First-principles data

ScZn2SbO6 in R3 by MACE-MPA-0 (machine-learned potential) -> formation energy per atom -2.11 eV/atom
IrSb3 in Im-3 by HSE06 -> formation energy per atom -0.50 eV/atom; vs lab value: formation enthalpy -182 kJ/mol (powder, high-temperature direct synthesis calorimetry)
LuTiSbO6 in P312 by LDA (remark: doubtful: it includes the strain energy of another functional's geometry) -> formation energy per atom -2.91 eV/atom
Sr2PtAlO6 in R-3m by r2SCAN -> formation energy per atom -2.30 eV/atom
CoNi3Pd in P21/m by r2SCAN -> formation energy per atom 0.07 eV/atom
ScTa5 in P-62m by LDA (remark: doubtful: it includes the strain energy of another functional's geometry) -> formation energy per atom 0.35 eV/atom
RbNa2Au3BiAs in R3m by HSE06 -> formation energy per atom -0.42 eV/atom
NiRh4In5 in P4/mmm by r2SCAN -> formation energy per atom -0.43 eV/atom
YFeC in Imma by r2SCAN -> formation energy per atom -0.18 eV/atom
Ti3SeBr4Cl3 in P3 by r²SCAN+U+rVV10 -> formation energy per atom -1.56 eV/atom
BaGaBi2 in C2/m by r2SCAN -> formation energy per atom -0.53 eV/atom
Cs2SnF2Br2Cl2 in Fmmm by BLYP (remark: doubtful: it includes the strain energy of another functional's geometry) -> formation energy per atom -1.94 eV/atom
Zr3WN6 in Cmc21 by r2SCAN -> formation energy per atom -1.42 eV/atom
TlPbIBr2 in Cmc21 by PET-OMat-S (machine-learned potential) -> formation energy per atom -0.97 eV/atom
Mg3Ga2O4 in C2/m by r2SCAN -> formation energy per atom -2.32 eV/atom
TaVW3 in Cmcm by r2SCAN -> formation energy per atom -0.07 eV/atom
Ca2CuSi in R3m by r2SCAN -> formation energy per atom -0.39 eV/atom
Ta5Re in P4/mmm by RPA@r²SCAN -> formation energy per atom -0.16 eV/atom
In2Al4P3Sb3 in P-4m2 by LAK (remark: doubtful: it includes the strain energy of another functional's geometry) -> formation energy per atom -0.36 eV/atom
PbSnZnSe3 in P3m1 by WC (remark: doubtful: it includes the strain energy of another functional's geometry) -> formation energy per atom -0.43 eV/atom
SrMg2In4Al in R-3m by r2SCAN -> formation energy per atom -0.18 eV/atom
DyWC2 in Pnma by r2SCAN -> formation energy per atom -0.41 eV/atom
CaLa2HfAs4 in P2/m by r²SCAN+rVV10 -> formation energy per atom -1.52 eV/atom
Na2GeOS2 in Cmc21 by r2SCAN -> formation energy per atom -1.33 eV/atom